| compound | space group | lab value | functional | remark | enthalpy of formation [eV per atom] |
|---|---|---|---|---|---|
| MgZn6Se5Te2 | R3m | - | DFT-r2SCAN | - | -0.80 |
| RaGa(BO3)F2 | P63/m, hexagonal | - | DFT-r2SCAN | - | -3.03 |
| CuCdAlTe3 | C2221, orthorhombic | - | DFT-HSE06 | - | -0.53 |
| Co3TeO8 | R-3m, rhombohedral | - | r2SCAN+U | - | -1.00 |
| B2 ScRu | Pm-3m | formation enthalpy -89 kJ/mol (by direct synthesis calorimetry) | PET-OMat (a learned potential that was trained on PBE), at its own relaxed structure and not DFT's | - | -0.50 |
| AgNiSn | P42/mmc, tetragonal | - | DFT-PBEsol | - | -0.07 |
| BaSr3Ca4Sn4 | Pm, monoclinic | - | DFT-PBEsol | - | -0.72 |
| Ca2Zn2SeS3 | C2 | - | r2SCAN+D3(BJ) | doubtful: it includes the strain energy of another functional's geometry | -1.56 |
| Ba2RhPdSn4 | Amm2, orthorhombic | - | DFT-r2SCAN | - | -0.72 |
| YPt5As | P4/mmm | - | DFT-r2SCAN | - | -0.79 |
| Ti7V2Sn2C6N2 | P-3m1, trigonal | - | DFT-r2SCAN | - | -0.94 |
| rubidium dichloroiodide | P63/mmc, hexagonal | RbICl2 (Pnma): formation enthalpy -491.3 kJ/mol (powder, reaction calorimetry with aqueous silver nitrate) | r2SCAN+SOC | - | -1.31 |
| CePu3Br8 | C2/m, monoclinic | - | r2SCAN+rVV10 | - | -1.80 |
| MnSO4 | Cmcm | formation enthalpy -1065.2 kJ/mol, or -1.84 eV/atom (orthorhombic) | MS2 | - | -1.52 |
| La4Ni3Ag | Pmm2, orthorhombic | - | DFT-r2SCAN | - | -0.24 |
| silver sulfide | P4/nmm, tetragonal | Ag2S (α orthorhombic, P21/c): formation enthalpy -32.59 kJ/mol (298.15 K) | r2SCAN+rVV10 | - | -0.07 |
| Ga4TeSe3 | P63mc, hexagonal | - | r2SCAN+rVV10 | - | -0.59 |
| IrCl4F6 | P21/c, monoclinic | - | r2SCAN+rVV10 | - | -1.12 |
| SrCu2O3 | Pmmn, orthorhombic | - | DFT-HSE06 | - | -1.25 |
| Ag6AlF12 | R-3, rhombohedral | - | DFT-r2SCAN | - | -1.83 |
| Ca2Cu(SeO2Cl)2(SeO3)2 | P-1, triclinic | - | r2SCAN+U | - | -1.51 |
| Cs2Sn(NH2)6 | P-3, trigonal | - | r2SCAN+rVV10 | - | -0.40 |
| BaCaF2Br2 | P4mm | - | revTPSS | doubtful: it includes the strain energy of another functional's geometry | -3.11 |
| ZrCuP | P4/nmm, tetragonal | - | DFT-r2SCAN | - | -0.92 |
| P12O25 | P21/m, monoclinic | - | r2SCAN+rVV10 | - | -2.02 |
| Ca2PdTe | Cmcm, orthorhombic | - | DFT-r2SCAN | - | -1.19 |
| RaSnWO6 | Pnma, orthorhombic | - | DFT-r2SCAN | - | -2.42 |
| L12 TiRh3 | - | - | DFT-PBEsol | - | -0.64 |
| Zr2TaAu | P4/mmm, tetragonal | - | rev-vdW-DF2 | - | -0.27 |
| NiGa2 | Immm, orthorhombic | - | DFT-r2SCAN | - | -0.33 |
| Sr3Bi2S4Te2 | R-3m, rhombohedral | - | r2SCAN+D4 | - | -1.53 |
| Bi2InNbO7 | Imma, orthorhombic | - | DFT-r2SCAN | - | -1.92 |